First-principles data

tetragonal LaOsGe3 (I4mm) by r2SCAN -> atomic volume 20.2 A^3/atom
La3CdFe4O12 (Pm) by r²SCAN+U -> atomic volume 11.8 A^3/atom
A15 V3Sb (Pm-3n) by HSE06 -> atomic volume 14.5 A^3/atom; vs observed: volume 14.71 Å³/atom (diffraction)
Cs2MnI2Br4 (I4/mmm) by HSE06 -> magnitude of the largest Mn magnetic moment within atomic spheres 3.87 μ_B, magnitude of the largest I magnetic moment within atomic spheres 0.27 μ_B
tetragonal MnPd2Co (I4/mmm) by PBEsol -> density of states within about 0.2 eV of the Fermi energy 0.881 states/eV per atom, Fermi velocity averaged over the Fermi surface 2.828 10⁵ m/s, degree of spin polarisation around E_F -50.24 %, largest single-site spin moment (m_max) 3.565 μ_B, MCA energy (positive for easy-axis anisotropy) 0.204 meV per atom, magnetocrystalline anisotropy constant K (K > 0 for an easy axis) 2.458 MJ/m³
rhombohedral NaYSSe (11-20) (R3m), 8.0 Å film by r2SCAN -> E_vac − E_CBM 2.52 eV
tetragonal Ir3InAl2 (P4/mmm), on the lattice of Ni3InAl2 by PBEsol -> room-temperature resistivity 4.5 μΩ cm
monoclinic AgInGa2 (C2/m) by r2SCAN -> partial DOS of Ag 4d states at E_F per eV and Ag atom 0.061, partial DOS of In 5s states at E_F per eV and In atom 0.091, partial DOS of In 5p states at E_F per eV and In atom 0.26, partial DOS of Ga 4s states at E_F per eV and Ga atom 0.088, partial DOS of Ga 4p states at E_F per eV and Ga atom 0.31
Hf4InGeC2 (P-6m2) by r2SCAN -> V_zz at the In nucleus -25.0 ×10²¹ V/m², In quadrupolar asymmetry parameter η_Q 0.00, magnitude of C_Q(In) 467 MHz, maximum indium nuclear quadrupole resonance (NQR) frequency 77.9 MHz, V_zz at the Ge nucleus -20.8 ×10²¹ V/m², Ge quadrupolar asymmetry parameter η_Q 0.00
cubic MnCoSb (Fm-3m), Ge_{Sb} (site 1 of 2), 1 in 8 by HSE06 -> density of states within about 0.4 eV of the Fermi energy 0.331 states/eV per atom, degree of spin polarisation around E_F 9.90 %, total spin moment per cell 39.23 μ_B, largest single-site spin moment (m_max) 3.957 μ_B
cubic Cs2Sn2O3 (I2_13) by r²SCAN+rVV10 -> average electron effective mass 0.98 m₀
triclinic BeGeW2Te6 (P1) by r²SCAN+rVV10 -> atomic volume 26.1 A^3/atom